{"formula": "ferroelectric lithium niobate", "sg": "R3c", "case": "Sb substitutional on Nb", "xc": "DD-RSH-CAM", "FWHM at room temperature of the luminescence from electron capture by a centre of charge +1 [eV]": 0.81}
{"formula": "AgNi2IrO6", "sg": "R3", "xc": "HSE06", "theoretical energy gap for one spin direction [eV]": 0.72}
{"formula": "WSe2(0001)/hexagonal CdSe(0001)A", "xc": "r2SCAN+rVV10 with HSE06 band edges", "valence band discontinuity ΔEv (positive if higher in WSe2) [eV]": 0.35, "conduction band discontinuity ΔEc (positive if higher in WSe2) [eV]": 0.31}
{"formula": "RuRh7Pt4", "sg": "P-3m1", "xc": "r2SCAN", "asymmetry parameter η of the Ru EFG tensor": 0.00}
{"formula": "RbAmI6", "sg": "P-1", "xc": "r2SCAN+rVV10", "average electron effective mass [m₀]": 1.40}
{"formula": "monoclinic Ba2BiTaO6", "case": "(010) biaxial strain, ε = -3%", "xc": "WC", "theoretical lowest direct band-gap energy E_dir [eV]": 2.443, "experiment": "Ba2BiTaO6 (R-3): band gap = 3.2 eV (film, 40 nm, optical absorption)"}
{"formula": "Ti3MoGa2", "sg": "P-3m1", "xc": "r2SCAN", "G [GPa]": 79, "modulus of elasticity in tension [GPa]": 201}
{"formula": "Li2PdSn", "sg": "F-43m", "xc": "r2SCAN+rVV10", "ρ_calc [g/cm³]": 6.32, "energy above the lowest-energy combination of other phases [meV per atom]": -25, "atomisation energy per atom [eV/atom]": 3.37, "DOS at EF [per eV per atom]": 0.33}